Simulation summary

We ran DFT-r2SCAN on TlMgGa4O8 (No. 216) and found that its shear modulus of elasticity is 57 GPa and its elastic modulus is 155 GPa.

We ran r²SCAN+U on Cs2Fe2ZrMo6O24 (No. 2) and found that its shear modulus of elasticity is 18 GPa and its elastic modulus is 45 GPa.

We ran DFT-r2SCAN on Ta4AlB10 (No. 191) and found that its shear modulus of elasticity is 174 GPa, its elastic modulus is 431 GPa, its Poisson coefficient is 0.24, its theoretical density is 10.5 g cm⁻³, its bulk modulus B is 273 GPa and its universal elastic anisotropy (A_U) is 0.65.

When NiRh6Ga5 (Immm) is calculated with DFT-r2SCAN, the shear modulus of elasticity is 88 GPa and the elastic modulus is 232 GPa.

When RhBe2Al (Fm-3m) is calculated with DFT-r2SCAN, the shear modulus of elasticity is 51 GPa and the elastic modulus is 139 GPa.

We ran DFT-r2SCAN on La2AgGa (No. 123) and found that its shear modulus of elasticity is 18.9 GPa, its elastic modulus is 50.8 GPa, its Poisson coefficient is 0.34, its theoretical density is 6.88 g cm⁻³, its bulk modulus B is 53.7 GPa and its universal elastic anisotropy (A_U) is 0.96.

When La2Nb2Ge2N (No. 139) is calculated with DFT-r2SCAN, the shear modulus of elasticity is 58.3 GPa, the elastic modulus is 147 GPa, the Poisson coefficient is 0.26, the theoretical density is 7.06 g cm⁻³, the bulk modulus B is 99.5 GPa and the universal elastic anisotropy (A_U) is 0.35.

When ZrNi2Si2 (No. 139) is calculated with DFT-r2SCAN, the shear modulus of elasticity is 89.6 GPa, the elastic modulus is 231 GPa, the Poisson coefficient is 0.29, the theoretical density is 6.48 g cm⁻³, the bulk modulus B is 183 GPa and the universal elastic anisotropy (A_U) is 0.19.

When ScHf2P2 (No. 127) is calculated with DFT-r2SCAN, the shear modulus of elasticity is 96.2 GPa, the elastic modulus is 234 GPa, the Poisson coefficient is 0.22, the theoretical density is 8.88 g cm⁻³, the bulk modulus B is 137 GPa and the universal elastic anisotropy (A_U) is 0.07.

When C8H8BiCl3N4 (No. 2) is calculated with r²SCAN+rVV10, the shear modulus of elasticity is 6.1 GPa, the elastic modulus is 16.1 GPa, the Poisson coefficient is 0.33, the theoretical density is 2.56 g cm⁻³, the bulk modulus B is 14.2 GPa and the universal elastic anisotropy (A_U) is 3.4.

We ran r²SCAN+U on CaMn2F6 (C2/c) and found that its shear modulus of elasticity is 31 GPa and its elastic modulus is 83 GPa.

We ran DFT-r2SCAN on Tl2GeO3 (No. 62) and found that its shear modulus of elasticity is 13 GPa and its elastic modulus is 32 GPa.

We ran r²SCAN+rVV10 on Mg2PdAgGeSb (P21/m) and found that its shear modulus of elasticity is 20 GPa and its elastic modulus is 55 GPa.

When LuMn6Sn6 (No. 191) is calculated with DFT-r2SCAN, the shear modulus of elasticity is 49.8 GPa, the elastic modulus is 119 GPa, the Poisson coefficient is 0.20, the theoretical density is 8.17 g cm⁻³, the bulk modulus B is 64.2 GPa and the universal elastic anisotropy (A_U) is 0.11.

We ran DFT-r2SCAN on Ti2ZnSb3 (No. 115) and found that its shear modulus of elasticity is 59.7 GPa, its elastic modulus is 148 GPa, its Poisson coefficient is 0.24, its theoretical density is 7.21 g cm⁻³, its bulk modulus B is 93.5 GPa and its universal elastic anisotropy (A_U) is 0.24.

We ran r²SCAN+rVV10 on C9H9NO3S (No. 2) and found that its shear modulus of elasticity is 6.0 GPa, its elastic modulus is 15.7 GPa, its Poisson coefficient is 0.31, its theoretical density is 1.62 g cm⁻³, its bulk modulus B is 12.3 GPa and its universal elastic anisotropy (A_U) is 2.8.

We ran r²SCAN+rVV10 on MgGa2Se4 (No. 111) and found that its shear modulus of elasticity is 22.1 GPa, its elastic modulus is 57.1 GPa, its Poisson coefficient is 0.29, its theoretical density is 4.56 g cm⁻³, its bulk modulus B is 44.4 GPa and its universal elastic anisotropy (A_U) is 1.5.

When Li4CaAs2 (No. 166) is calculated with DFT-r2SCAN, the shear modulus of elasticity is 36.8 GPa, the elastic modulus is 85.5 GPa, the Poisson coefficient is 0.16, the theoretical density is 2.88 g cm⁻³, the bulk modulus B is 41.8 GPa and the universal elastic anisotropy (A_U) is 0.19.

When Ti3N2 (No. 167) is calculated with DFT-r2SCAN, the shear modulus of elasticity is 143 GPa and the elastic modulus is 359 GPa.

When LaMgSi2 (I41/amd) is calculated with r²SCAN+rVV10, the shear modulus of elasticity is 59 GPa and the elastic modulus is 141 GPa.

We ran DFT-r2SCAN on ScTaCo2 (No. 123) and found that its shear modulus of elasticity is 81.0 GPa, its elastic modulus is 206 GPa, its Poisson coefficient is 0.27, its theoretical density is 9.47 g cm⁻³, its bulk modulus B is 148 GPa and its universal elastic anisotropy (A_U) is 0.05.

When LaYAgGa (No. 216) is calculated with DFT-r2SCAN, the shear modulus of elasticity is 25.3 GPa, the elastic modulus is 66.9 GPa, the Poisson coefficient is 0.32, the theoretical density is 6.57 g cm⁻³, the bulk modulus B is 62.8 GPa and the universal elastic anisotropy (A_U) is 0.05.

We ran r²SCAN+U on NiRhAsO6 (No. 163) and found that its shear modulus of elasticity is 86.2 GPa, its elastic modulus is 220 GPa, its Poisson coefficient is 0.28, its theoretical density is 6.08 g cm⁻³, its bulk modulus B is 153 GPa and its universal elastic anisotropy (A_U) is 0.46.

When TaCoIr2 (No. 123) is calculated with DFT-r2SCAN, the shear modulus of elasticity is 159 GPa, the elastic modulus is 401 GPa, the Poisson coefficient is 0.26, the theoretical density is 18.4 g cm⁻³, the bulk modulus B is 277 GPa and the universal elastic anisotropy (A_U) is 0.61.

When Ca7PdSn16O32 (No. 8) is calculated with DFT-r2SCAN, the shear modulus of elasticity is 38 GPa and the elastic modulus is 97 GPa.

When RhGeRuO6 (No. 102) is calculated with DFT-r2SCAN, the shear modulus of elasticity is 123 GPa, the elastic modulus is 319 GPa, the Poisson coefficient is 0.30, the theoretical density is 6.81 g cm⁻³, the bulk modulus B is 259 GPa and the universal elastic anisotropy (A_U) is 1.6.

When BiGeTe3 (No. 162) is calculated with r²SCAN+rVV10, the shear modulus of elasticity is 13.0 GPa, the elastic modulus is 33.0 GPa, the Poisson coefficient is 0.27, the theoretical density is 6.48 g cm⁻³, the bulk modulus B is 21.4 GPa and the universal elastic anisotropy (A_U) is 2.0.

We ran DFT-r2SCAN on La2BiOF (No. 119) and found that its shear modulus of elasticity is 35 GPa and its elastic modulus is 91 GPa.

When Re3Ge7 (No. 63) is calculated with DFT-r2SCAN, the shear modulus of elasticity is 109 GPa and the elastic modulus is 267 GPa.

When Hf4Ge2CN (No. 164) is calculated with DFT-r2SCAN, the shear modulus of elasticity is 98.4 GPa, the elastic modulus is 248 GPa, the Poisson coefficient is 0.26, the theoretical density is 11.9 g cm⁻³, the bulk modulus B is 172 GPa and the universal elastic anisotropy (A_U) is 0.24.

We ran DFT-r2SCAN on α-PbO2-type MgH2 and found that its shear modulus of elasticity is 36.5 GPa, its elastic modulus is 88.4 GPa, its Poisson coefficient is 0.21, its theoretical density is 1.48 g cm⁻³, its bulk modulus B is 50.9 GPa and its universal elastic anisotropy (A_U) is 0.19. As measured, MgH2 (Pbcn) has a bulk modulus of 44 GPa (295 K). As measured, MgH2 (TiO2 type, P42/mnm) has a density of 1.42 g/cm³.

We ran DFT-r2SCAN on CaGaTeO6 (No. 163) and found that its shear modulus of elasticity is 41.6 GPa, its elastic modulus is 110 GPa, its Poisson coefficient is 0.33, its theoretical density is 4.83 g cm⁻³, its bulk modulus B is 96.2 GPa and its universal elastic anisotropy (A_U) is 0.84.